Calculated properties

r2SCAN+rVV10 run on Br8H2OsTl in #12 finished: electron effective mass = 1.60 electron masses
DFT (PBEsol) run on Te (tellurium) in #152, 1.5 GPa finished: volume = 30.8 Å³ per atom; vs measured: Te (P3121) at ambient pressure: volume = 33.94 Å³/atom (diffraction)
r2SCAN meta-GGA run on Ca3Al2Ge4 in C2/m finished: mean Bader basin volume (Ca) = 14.6 Å³, mean Bader basin volume (Al) = 10.8 Å³, mean Bader basin volume (Ge) = 36.0 Å³
r2SCAN meta-GGA run on Hf2MgN6Zr3 in #12 finished: mean Bader charge (Mg) = 1.73 e, mean Bader charge (Hf) = 2.17 e, mean Bader charge (Zr) = 1.99 e, mean Bader charge (N) = -2.01 e
a fit to the RPA's screening (on r2SCAN's bands) run on GaSe2 in #2 finished: inverse range of the screening = 1.19 Å⁻¹
r2SCAN+U run on C2CrNaO6 in #148 finished: energy above hull = 0.0 meV/atom, density = 3.19 g/cm³
r2SCAN shifted to the HSE06 gap with spin–orbit coupling run on Sr2Bi2O2Se3 in C2/m finished: refractive index at 589 nm (at 4° from c) = 2.53, refractive index at 589 nm (along b) = 4.46, refractive index at 589 nm (nearly perpendicular to the bc plane) = 4.46
SevenNet-l3i5 (machine-learned potential) run on Co6Ge5Ti in #65 (remark: doubtful: it relaxed to a cell whose proportions differ from the given one's by over 8%; without LO-TO splitting) finished: highest zone-center phonon = 304 cm⁻¹
HSE06 hybrid DFT run on NaBeH3 in P21/c finished: theoretical band gap = 5.89 eV
r2SCAN meta-GGA run on As8CoRu3 in #10 finished: field gradient Vzz (Co) = -0.99 ×10²¹ V/m², field gradient's asymmetry (Co) = 0.21, quadrupole coupling size (Co) = 10.0 MHz, highest NQR line (Co) = 2.14 MHz
r2SCAN with spin–orbit coupling run on K5NaO2Se in #123 finished: r2SCAN gap with the coupling = 1.13 eV
r2SCAN+rVV10 run on CaHfRb2Te4 in #10 finished: hole mass (along b) = 0.18 m_e, hole mass (along a) = 0.70 m_e, hole mass (normal to the ab plane) = 2.4 m_e
r2SCAN meta-GGA run on C4OZr8 in #115 finished: electrons per atom (filled shells, Zr 4d) = 2.8, band centre from the Fermi level (filled shells, Zr 4d) = -2.39 eV, electrons per atom (filled shells, C 2p) = 3.3, band centre from the Fermi level (filled shells, C 2p) = -3.22 eV, electrons per atom (filled shells, O 2p) = 4.9, band centre from the Fermi level (filled shells, O 2p) = -6.53 eV
r2SCAN meta-GGA run on YCu11Al in C2/m finished: states at the Fermi level per eV per atom of its element (Y 4d) = 0.74, states at the Fermi level per eV per atom of its element (Cu 3d) = 0.10, states at the Fermi level per eV per atom of its element (Al 3p) = 0.57
r2SCAN meta-GGA run on Al2FeGa in #136 finished: density = 4.86 g/cm³, cohesive energy = 3.87 eV/atom
r2SCAN meta-GGA run on half-Heusler BiRhZr finished: largest Pockels coefficient = 1.62 pm/V, largest n3r = 117 pm/V, largest n3r over the permittivity along the field = 4.84 pm/V, refractive index = 4.161
r2SCAN meta-GGA run on SrPtSi in P213 finished: density = 7.49 g/cm³, energy above competing phases = -153 meV/atom, cohesive energy = 5.14 eV/atom, states at Fermi level = 0.17 per eV per atom
r2SCAN meta-GGA run on Hf2WSi2 in P4/mbm, (301) surface finished: work function = 4.26 eV
r2SCAN meta-GGA run on F12Hg4K3 in #204 finished: interband ε2 (0.5 eV) = 0.95, interband ε2 (0.75 eV) = 0.25, interband ε2 (1 eV) = 0.10, interband ε2 (1.25 eV) = 0.05, interband ε2 (1.5 eV) = 0.03, interband ε2 (2 eV) = 0.03
r2SCAN meta-GGA run on Au4HfPd in #12 (remark: metallic, and in good metals electrons carry most of the heat) finished: bulk over shear modulus = 3.63, longitudinal sound speed = 3.68 km/s, transverse sound speed = 1.65 km/s, mean sound speed = 1.86 km/s, Debye temperature = 215 K, minimum lattice thermal conductivity = 0.58 W/(m K)
HSE06 with spin–orbit coupling run on As4Ba2CaGa2 in #12, conduction electrons finished: Seebeck coefficient at 300 K (doping 1e+18 per cm³) = -422 μV/K, Seebeck coefficient at 300 K (doping 1e+19 per cm³) = -236 μV/K, Seebeck coefficient at 300 K (doping 1e+20 per cm³) = -108 μV/K, Seebeck coefficient at 300 K (doping 1e+21 per cm³) = -11 μV/K
DFT (PBEsol) run on FeNbTi2V2 in #12 finished: bulk modulus = 177 GPa
r2SCAN+rVV10 run on 1L-MoSSe (Se side down)/NbN (100) finished: unrelaxed work of separation = 0.931 J/m², spacing = 2.88 Å, work function of the contact = 3.19 eV, change of vacuum level on adding the sheet = 1.54 eV
r2SCAN meta-GGA run on TbRuSi in Pnma finished: highest phonon energy = 45 meV
r2SCAN meta-GGA run on Au4Ga in #65 finished: field gradient Vzz (Ga) = -4.44 ×10²¹ V/m², field gradient's asymmetry (Ga) = 0.67, quadrupole coupling size (Ga) = 18.3 MHz, highest NQR line (Ga) = 9.84 MHz
DFT (PBEsol) run on BiLaNi(110) in #216, thickness t = 9.4 Å finished: surface electron affinity = 3.02 eV
r2SCAN+U run on CoF8Y2(11-1) in #12, top layer F, then YF, F and F finished: moment within spheres of topmost atoms (Co) = 2.60 μB
r2SCAN meta-GGA run on HfPdPtSc in #216 finished: absorption of a small sphere in water (400 to 700 nm) = 30 μm²/μm³, absorption of a small sphere in water (700 to 1350 nm) = 6.4 μm²/μm³
r2SCAN meta-GGA run on BaCaPdSi3 in #69 finished: formation energy = -0.65 eV per atom
HSE06 hybrid DFT run on Cd4Se3Te in #215, selenium antisite on the cadmium site (SeCd) finished: zero phonon line (electron capture at charge +1) = 1.09 eV, relaxation energy (electron capture at charge +1) = 0.60 eV, mean phonon energy (electron capture at charge +1) = 18 meV, lower bound on the Huang Rhys factor (electron capture at charge +1) = 33.6, classical barrier to nonradiative capture (electron capture at charge +1) = 0.10 eV, emission peak if radiative (electron capture at charge +1) = 0.49 eV
DFT (PBEsol) run on FeGe2Lu(150) in #63, without spin polarization finished: surface energy = 1.17 J/m²
r2SCAN meta-GGA run on B1 rubidium fluoride(110), top layer RbF, then RbF finished: outer atoms move out from slab middle (Rb) = -0.06 Å, outer atoms move out from slab middle (F) = -0.15 Å